Benchmark for α-Ti2O3

Band gap
- calculated, DFT-PBEsol: 0.00 eV
- calculated, PBE+D2: 0.00 eV
- calculated, TASK: 0.00 eV
- calculated, PBE0: 2.50 eV
- calculated, PW91: 0.00 eV
- calculated, BEEF-vdW: 0.00 eV
- calculated, DFT-PBE: 0.00 eV
- calculated, PBEsol+DMFT: 0.00 eV
- calculated, MVS: 0.00 eV
- calculated, DFT-HSE06: 0.41 eV
- calculated, r²SCAN+D3: 0.00 eV
- calculated, optB86b-vdW: 0.00 eV
- calculated, r²SCANh: 0.84 eV
- calculated, HSEsol: 1.38 eV
- measured: 0.1 eV (α, approximate value)

Lattice constant c
- calculated, MS2: 13.72 Å
- calculated, vdW-DF3-opt2: 13.88 Å
- calculated, HSEsol: 13.43 Å
- calculated, PBE0: 13.53 Å
- calculated, DFT-HSE06: 13.54 Å
- calculated, DFT (LDA): 13.76 Å
- calculated, BLYP: 14.1 Å
- calculated, SCAN: 13.71 Å
- calculated, DFT-PBE: 14.02 Å
- calculated, PBE+D3: 13.88 Å
- calculated, LAK: 13.79 Å
- calculated, DFT-r2SCAN: 13.77 Å
- calculated, DFT-PBEsol: 13.88 Å
- calculated, optB86b-vdW: 13.88 Å
- measured: 13.63 Å (corundum type)

Debye temperature
- calculated, vdW-DF3-opt2: 671 K
- calculated, revPBE+D3: 667 K
- calculated, HSEsol: 696 K
- calculated, revPBE: 660 K
- calculated, DFT-r2SCAN: 701 K
- calculated, revTPSS: 668 K
- calculated, DFT (LDA): 681 K
- calculated, rVV10: 661 K
- calculated, DFT-PBE: 665 K
- calculated, optB86b-vdW: 671 K
- calculated, DFT-PBEsol: 671 K
- calculated, PBE0: 632 K
- calculated, PBE+D3: 668 K
- calculated, optB88-vdW: 672 K
- measured: 674 K (corundum, calorimetric)
- measured: 689.6 K (α-Al2O3 type (trigonal), single crystal, 300 K, from elastic constants, from Hill average moduli, ultrasonic pulse)
- measured: 691.7 K (α-Al2O3 type (trigonal), single crystal, 296 K, from elastic constants, from Hill average moduli, ultrasonic pulse)

Lattice thermal conductivity at 300 K
- calculated, Boltzmann equation in the hybrid HSE06, by the Boltzmann equation in HSE06: 20.49 W/(m K)
- measured: 4.4 W/(m K) (thermal conductivity, corundum type, 298 K, lattice part)

Formation energy
- calculated, optB88-vdW: -3.193 eV/atom
- calculated, DFT-HSE06: -3.062 eV/atom
- calculated, SCAN: -3.205 eV/atom
- calculated, DFT (LDA): -3.343 eV/atom
- calculated, LAK: -3.157 eV/atom
- calculated, RPA@r²SCAN: -3.068 eV/atom
- calculated, HSE06+D3: -3.076 eV/atom
- calculated, DFT-PBEsol: -3.024 eV/atom
- calculated, DFT-r2SCAN: -3.164 eV/atom
- calculated, vdW-DF2: -3.203 eV/atom
- calculated, DFT-PBE: -2.895 eV/atom
- calculated, r²SCANh: -3.205 eV/atom
- calculated, MS2: -3.017 eV/atom
- calculated, HSEsol: -3.148 eV/atom
- measured: -1520.9 kJ/mol, or -3.1526 eV/atom (formation enthalpy, β, 298 K)
- measured: -1521 kJ/mol, or -3.153 eV/atom (formation enthalpy, 298 K, Kubaschewski thermochemical tables)

Density
- calculated, HSE06+D3: 4.76 g/cm³
- calculated, DFT-HSE06: 4.53 g/cm³
- calculated, r²SCAN+rVV10: 4.66 g/cm³
- calculated, r²SCANh: 4.59 g/cm³
- calculated, HSEsol: 4.67 g/cm³
- calculated, DFT-PBE: 4.53 g/cm³
- calculated, DFT-r2SCAN: 4.63 g/cm³
- calculated, DFT-PBEsol: 4.683 g/cm³
- measured: 4.486 g/cm³ (298 K)
- measured: 4.6 g/cm³ (trigonal)
- measured: 4.53 g/cm³ (298 K)

Grüneisen parameter at 300 K
- calculated, a learned potential, quasi-harmonic to first order, on a structure that the potential relaxed and DFT didn't: 1.1
- calculated, r²SCAN+rVV10, quasi-harmonic to first order: 1.29
- measured: 1.13
- measured: 1.132 (α-Al2O3 type (trigonal), single crystal, 300 K, from Hill average bulk modulus, ultrasonic pulse)
- measured: 1.134 (α-Al2O3 type (trigonal), single crystal, 296 K, from Hill average bulk modulus, ultrasonic pulse)

Bulk modulus
- calculated, BLYP: 201 GPa
- calculated, r²SCAN+U: 180 GPa
- calculated, LAK: 205 GPa
- calculated, BEEF-vdW: 206 GPa
- calculated, r²SCAN+D4: 234 GPa
- calculated, PBE0: 204 GPa
- calculated, DFT-PBE: 213 GPa
- calculated, r²SCAN+rVV10: 237 GPa
- calculated, RPBE: 196 GPa
- calculated, revTPSS: 225 GPa
- calculated, DFT-r2SCAN: 231 GPa
- calculated, DFT-HSE06: 210 GPa
- calculated, DFT (LDA): 251 GPa
- calculated, DFT-PBEsol: 232 GPa
- measured: 206.44 GPa (α-Al2O3 type, 296 K, isothermal, Hill average of single-crystal constants, ultrasonic pulse)
- measured: 207.63 GPa (α-Al2O3 type, 296 K, adiabatic, Hill average of single-crystal constants, ultrasonic pulse)

Volume
- calculated, vdW-DF3-opt2: 10.31 Å³/atom
- calculated, PET-OMATPES (a learned potential that was trained on r²SCAN), at its own relaxed structure and not DFT's: 10.38 Å³/atom
- calculated, MACE-MPA-0 (a learned potential that was trained on PBE), at its own relaxed structure and not DFT's: 10.56 Å³/atom
- calculated, SCAN: 10.26 Å³/atom
- calculated, r²SCAN+D4: 10.24 Å³/atom
- calculated, r²SCAN+D3: 10.21 Å³/atom
- calculated, rev-vdW-DF2: 10.35 Å³/atom
- calculated, DFT-r2SCAN: 10.31 Å³/atom
- calculated, DFT (LDA): 9.907 Å³/atom
- calculated, PBE0: 10.54 Å³/atom
- calculated, DFT-PBE: 10.54 Å³/atom
- calculated, r²SCANh: 10.4 Å³/atom
- calculated, vdW-DF-cx: 10.24 Å³/atom
- calculated, DFT-PBEsol: 10.19 Å³/atom
- measured: 10.53 Å³/atom (diffraction)
- measured: 10.44 Å³/atom (diffraction)

Lattice constant a
- calculated, r²SCAN+D3: 5.081 Å
- calculated, r²SCAN0: 5.189 Å
- calculated, DFT-PBEsol: 5.043 Å
- calculated, PBE+D3: 5.068 Å
- calculated, DFT-HSE06: 5.191 Å
- calculated, PBE0: 5.194 Å
- calculated, revPBE: 5.135 Å
- calculated, MS2: 5.1 Å
- calculated, vdW-DF3-opt2: 5.073 Å
- calculated, DFT (LDA): 4.994 Å
- calculated, DFT-r2SCAN: 5.095 Å
- calculated, DFT-PBE: 5.103 Å
- calculated, B3LYP: 5.225 Å
- calculated, revPBE+D3: 5.065 Å
- measured: 5.149 Å (corundum, 298 K)
- measured: 5.155 Å (corundum)
- measured: 5.148 Å (corundum type)
- measured: 5.15 Å (rhombohedral)